Computed values

compound; symmetry; case; method; remark; result; experimental value
Ca6Sb3P; P21/c; 121Sb Mössbauer spectrum; r²SCAN+rVV10; -; mean isomer shift against InSb 1.32 mm/s; -
BaSnOTe; Pnma; calculated at 600 K; r²SCAN+rVV10; -; "cubic forces at classical thermal displacements percent of harmonic 29; four phonon percent of heat carrying phonons scattering 21; tunnelling percent of conductivity 33"; -
ScNbO4; Cmc21; -; r²SCAN+rVV10; -; formation energy -3.27 eV per atom; -
TiCoGe2; Pbam; -; DFT-r2SCAN; -; "mean Bader basin volume (Ti) 10.4 Å³; mean Bader basin volume (Co) 12.0 Å³; mean Bader basin volume (Ge) 16.5 Å³"; -
KSi2O4(OH); C2/m; -; DFT-r2SCAN; -; "density 2.37 g/cm³; energy above competing phases -11 meV/atom; cohesive energy 5.55 eV/atom"; KSi2O4(OH) (phase not stated): density 2.417 g/cm³ (288 K)
ZrTeSe4; P2/m; -; r²SCAN+rVV10; -; "hole density of states mass 0.53 m_e; effective density of valence states at 300 K 9.7e+18 per cm³; distance to the next valence band 0.45 eV"; -
MgSc3Hf2N6; C2/m; -; DFT-r2SCAN; -; resistivity times mean free path along worst axis 33.7 ×10⁻¹⁶ Ω m²; -
AgSn2Se4; Fd-3m; 119Sn Mössbauer spectrum; r²SCAN+rVV10; -; "isomer shift against CaSnO3 or SnO2 (Sn) 2.15 mm/s; quadrupole splitting (Sn) 0.11 mm/s; field gradient Vzz (Sn) -1.39 ×10²¹ V/m²; field gradient's asymmetry (Sn) 0.00"; -
Na3InP2; Ibam; under biaxial strain of -1% in the (001) plane; DFT-r2SCAN; without LO-TO splitting; highest zone-center phonon 296 cm⁻¹; -
Fm-3m Al(100)/P-62m NaO(10-10) junction; -; -; r²SCAN+rVV10; this method failed a lab check: work of separation; work of separation 4.15 J/m²; -
Fm-3m Ag(111)/F-43m BAs(111)A junction, lattice match 3; -; -; r²SCAN+rVV10; -; "shortest distance across 2.25 Å; interface dipole 0.315 eV"; -
Zr3PdIn4; P4/mmm; -; DFT-r2SCAN; -; "interband ε2 (3 eV) 15; interband ε2 (5 eV) 11"; -
Al4P3As; Amm2; under biaxial strain of -4.5% in the (010) plane; DFT-r2SCAN; -; "lattice constant a 3.731 Å; lattice constant b 8.062 Å; lattice constant c 10.54 Å; density 2.888 g/cm³; mean distance to the nearest neighbour 2.325 Å; shortest distance from Al to its first shell of neighbours 2.313 Å"; -
BaEuAg2Se2F2; P4mm; -; DFT-r2SCAN; -; "field gradient Vzz (Ag) -1.39 ×10²¹ V/m²; field gradient's asymmetry (Ag) 0.93; field gradient Vzz (Ba) 0.78 ×10²¹ V/m²; field gradient's asymmetry (Ba) 0.00; quadrupole coupling size (Ba) 4.45 MHz; highest NQR line (Ba) 2.22 MHz"; -
CrFe2; P-3m1; -; DFT-r2SCAN; -; "permittivity at 633 nm (ε1) 4.6; permittivity at 633 nm (ε2) 27"; -
CaAl2Se4; I422; -; r²SCAN+SOC; -; "valence spin splitting 11 meV; conduction spin splitting 2 meV"; -
Cu2MoBr6; R-3; -; DFT (LDA); -; "density of states within about 0.2 eV of the Fermi level 0.681 states/eV per atom; spin polarisation near the Fermi level 89.49 %; largest spin moment on one atom 1.884 μB"; -
FeC6Ge2N6; P-3; on the lattice of FeC6Sn2N6; HSE06+BSE; -; "energy of the lowest bright exciton 4.309 eV; refractive index at 589 nm with excitons 2.103"; -
thorite (ThSiO4); -; -; DFT-r2SCAN; -; "field gradient Vzz (Th) -12.3 ×10²¹ V/m²; field gradient's asymmetry (Th) 0.00; quadrupole coupling size (Th) 926 MHz; highest NQR line (Th) 278 MHz; field gradient Vzz (Si) -1.87 ×10²¹ V/m²; field gradient's asymmetry (Si) 0.00"; -
TiAl; Pmma; -; DFT-r2SCAN; -; "absorption of a small sphere in water (400 to 700 nm) 13 μm²/μm³; absorption of a small sphere in water (700 to 1350 nm) 5.2 μm²/μm³"; -
MgAg2ZrSe4; I-4; -; DFT-PBEsol; without LO-TO splitting; highest zone-center phonon 271 cm⁻¹; -
BaCaCdP2; Cmc21; -; r²SCAN+rVV10; -; "energy above hull 0.0 meV/atom; cohesive energy 3.71 eV/atom; density 4.45 g/cm³"; -
Cmcm Ta3N5(001)/P-3m1 Pr2O3(0001) junction; -; -; r²SCAN+rVV10; -; "work of separation 2.18 J/m²; shortest distance across 1.90 Å; interface dipole -0.12 eV"; -
NaPu2F6; I4/mmm; -; DFT-r2SCAN; -; magnetic moment 0.00 μB per atom; -
PdAsS; P213; -; DFT-r2SCAN; -; "shear modulus 41.1 GPa; Young's modulus 109 GPa; Poisson ratio 0.33; density 6.59 g/cm³; hydrostatic bulk modulus 110 GPa; universal anisotropy index 0.14"; -
LaAs2P3; P21/m; calculated at 600 K; DFT-r2SCAN; -; "median speed (heat carriers along the best direction) 2.3 km/s; median lifetime (heat carriers along the best direction) 4.2 ps"; -
Mg2VO3; P-3m1; -; r²SCAN+U; -; electron effective mass 0.40 electron masses; -
V2SiO5; Fddd; -; DFT-HSE06; -; mean altermagnetic splitting in HSE06 0.048 eV; -
GaAlSe2; C2/c; -; r²SCAN+rVV10; -; theoretical least direct gap 1.62 eV; -
lorandite (TlAsS2); -; using the r2SCAN-rVV10 relaxed structure; PBE0; -; theoretical band gap 2.84 eV; band gap 2.25 eV (lorandite, single crystal, polarized optical spectroscopy)
FeCo3; P4/mmm; -; DFT-r2SCAN; -; "highest phonon frequency 314 cm-1; mean phonon frequency 219 cm-1; Debye temperature of the mean phonon frequency 419 K; widest phonon gap 0 cm-1; zero point energy 40.7 meV/atom; isochoric specific heat at 298 K 0.389 J/(g K)"; -
Fm-3m CaF2(111) on R-3m Ba3P2O8(0001); -; -; r²SCAN+rVV10; -; "work of separation 0.272 J/m²; shortest distance across 2.73 Å; interface dipole 0.466 eV"; -